Calculated properties

1. hexagonal TlIrS2 (space group P6_3/mmc): PET-OMat-S (machine-learned potential) (remark: without LO-TO splitting) top optical phonon 306 cm⁻¹
2. tetragonal ScCu2Si2(112) surface (space group I4/mmm): DFT (r2SCAN) work function 4.63 eV
3. Ba4NpTa3O12 (space group Im-3m): DFT (r2SCAN) volume 14.6 Å³ per atom
4. trigonal CsSrTlCl6 (space group P312): DFT (r2SCAN) lowest optical phonon at the zone centre (negative if imaginary) 16.18 cm⁻¹, mean electronic relative permittivity 2.532, long-wavelength refractive index (mean over directions) 1.591, birefringence (extraordinary less ordinary index) -0.072
5. TaNbS4 (space group P-6m2): r2SCAN+rVV10 unscreened plasma energy of free electrons 1.97 eV, least unscreened plasma energy over polarisations 1.07 eV, lowest plasmon 0.70 eV, width of clear window above plasmon 0.79 eV, sunlight absorbed by an opaque piece 71 %, daylight through a 10 nm film 56 %
6. triclinic In(SeO3)(OH) (space group P-1), Sn substitutional on In, site 2i at 0.31 0.69 0.49, in the growth that favours it most: r2SCAN with HSE06 band edges (remark: further charges may be stable) formation energy with Fermi level at valence band top (charge +1) -1.99 eV
7. Cs3AlTe3 (space group P21/c), (010) surface, ending in Cs over Te, from the bulk band edges: r2SCAN+rVV10 surface electron affinity 1.46 eV
8. cubic Laves phase NdIr2: revTPSS lattice constant a 7.594 Å [experimental value: a = 7.605 Å (diffraction)]